Simulation summary

[GGA-PBEsol] PdInF6 (No. 2), +2.4% uniaxial strain along [100] (remark: doubtful: the average over energy may be far from the value at the Fermi level itself, and can even change the other way): mean density of states in a window of roughly ±0.2 eV centred on EF = 0.603 states/eV per atom
[LDA] ordered Zn0.75Cd0.25 (No. 166) (remark: doubtful): mean density of states in a window of roughly ±0.2 eV centred on EF = 0.338 states/eV per atom, Fermi-surface average of vF = 10.52 10⁵ m/s
[GGA-PBEsol] TiScBr6 (No. 148): mean density of states in a window of roughly ±0.2 eV centred on EF = 0.693 states/eV per atom, spin polarization P close to the Fermi level = 99.97 %, Voigt–Reuss–Hill shear modulus = 21.17 GPa, E_VRH = 49.88 GPa, elastic tensor component C11 = 47.68 GPa, elastic tensor component C12 = 4.92 GPa
[LDA] NiAu2Sn2 (No. 187): mean density of states in a window of roughly ±0.2 eV centred on EF = 0.382 states/eV per atom
[HSE] CV2 (P-3m1), +2.4% uniaxial strain along [0001]: mean density of states in a window of roughly ±0.2 eV centred on EF = 0.286 states/eV per atom, Fermi-surface average of vF = 2.619 10⁵ m/s, strain energy per atom = 8.501 meV/atom, σ (uniaxial, tension positive) = 10.02 GPa
[GGA-PBEsol] MnAgIn2Te4 (No. 121), +3% biaxial strain in the (001) plane, other dimensions held: mean density of states in a window of roughly ±0.2 eV centred on EF = 0.382 states/eV per atom, spin polarization P close to the Fermi level = -66.47 %, max. atomic spin moment ms = 4.074 μB, strain energy per atom = 14.09 meV/atom, average in-plane stress (tensile positive) = 2.131 GPa
[rVV10] Sr2MnO2Cl2 (No. 139): mean density of states in a window of roughly ±0.2 eV centred on EF = 0.322 states/eV per atom, spin polarization P close to the Fermi level = -71.33 %, max. atomic spin moment ms = 3.522 μB
[LDA] TiFe2Zn (No. 123), on the lattice of TiFe2Cd (remark: doubtful): mean density of states in a window of roughly ±0.2 eV centred on EF = 1.408 states/eV per atom, Fermi-surface average of vF = 1.645 10⁵ m/s, spin polarization P close to the Fermi level = -52.44 %, max. atomic spin moment ms = 1.971 μB
[BEEF-vdW] RuCo4Ni2 (No. 107): mean density of states in a window of roughly ±0.2 eV centred on EF = 1.243 states/eV per atom, spin polarization P close to the Fermi level = -52.36 %, max. atomic spin moment ms = 1.699 μB
[r²SCAN] ZrPo (No. 194), +1.5% uniaxial strain along [1-100]: mean density of states in a window of roughly ±0.2 eV centred on EF = 0.349 states/eV per atom, strain energy per atom = 1.350 meV/atom, σ (uniaxial, tension positive) = 1.105 GPa
[r²SCAN] Ca2Cu2NAs (No. 187): mean density of states in a window of roughly ±0.2 eV centred on EF = 0.086 states/eV per atom
[GGA-PBEsol] RuIr3 (No. 187): mean density of states in a window of roughly ±0.2 eV centred on EF = 1.049 states/eV per atom, Fermi-surface average of vF = 4.995 10⁵ m/s
[TM] Ti3Zr2C2N3 (C2/m): mean density of states in a window of roughly ±0.2 eV centred on EF = 0.329 states/eV per atom
[GGA-PBEsol] Y2MgAl (No. 123): mean density of states in a window of roughly ±0.2 eV centred on EF = 0.679 states/eV per atom, Fermi-surface average of vF = 2.932 10⁵ m/s, Voigt–Reuss–Hill shear modulus = 32.68 GPa, E_VRH = 81.84 GPa, elastic tensor component C11 = 76.55 GPa, elastic tensor component C12 = 43.20 GPa
[GGA-PBEsol] Ca2RhN2 (No. 139): mean density of states in a window of roughly ±0.2 eV centred on EF = 0.687 states/eV per atom, Voigt–Reuss–Hill shear modulus = 49.86 GPa, E_VRH = 126.9 GPa, elastic tensor component C11 = 122.5 GPa, elastic tensor component C12 = 66.64 GPa, elastic tensor component C13 = 61.58 GPa
[HSE] Nb5Pd2 (No. 139), (100) facet, 4.9 Å film: mean density of states in a window of roughly ±0.2 eV centred on EF = 0.592 states/eV per atom
[LDA] Mg2Y3Sc (P4/mmm), +3% uniaxial strain along [100]: mean density of states in a window of roughly ±0.2 eV centred on EF = 1.402 states/eV per atom, strain energy per atom = 1.934 meV/atom, σ (uniaxial, tension positive) = 0.771 GPa
[SCAN+rVV10] L12 MnPt3 (No. 221): mean density of states in a window of roughly ±0.2 eV centred on EF = 0.639 states/eV per atom, Fermi-surface average of vF = 4.869 10⁵ m/s, spin polarization P close to the Fermi level = 30.63 %, max. atomic spin moment ms = 4.017 μB; vs experimental value: ordered moment = 3.6 μB (for Mn, 77 K, neutron diffraction with magnetization)
[GGA-PBEsol] Si4C3Ge (No. 215), at 1.5 GPa: mean density of states in a window of roughly ±0.2 eV centred on EF = 0.145 states/eV per atom
[GGA-PBEsol] RuIr8 (I4/mmm), -1.5% uniaxial strain along [100]: mean density of states in a window of roughly ±0.2 eV centred on EF = 0.824 states/eV per atom, strain energy per atom = 6.564 meV/atom, σ (uniaxial, tension positive) = -10.17 GPa
[BLYP] Ca6Mg2CN (P4/mmm), at 0.5 GPa: mean density of states in a window of roughly ±0.2 eV centred on EF = 0.918 states/eV per atom
[HSE] Mo6Cr7 (No. 166), (10-11) facet, 8.2 Å film: mean density of states in a window of roughly ±0.2 eV centred on EF = 0.653 states/eV per atom
[LDA] MgHfRuAu (F-43m): mean density of states in a window of roughly ±0.2 eV centred on EF = 0.543 states/eV per atom, Fermi-surface average of vF = 5.466 10⁵ m/s
[v2-sregTM] Sr2PtSn6 (P-3m1), (10-10) surface, 11.6 Å film (remark: doubtful): mean density of states in a window of roughly ±0.2 eV centred on EF = 0.389 states/eV per atom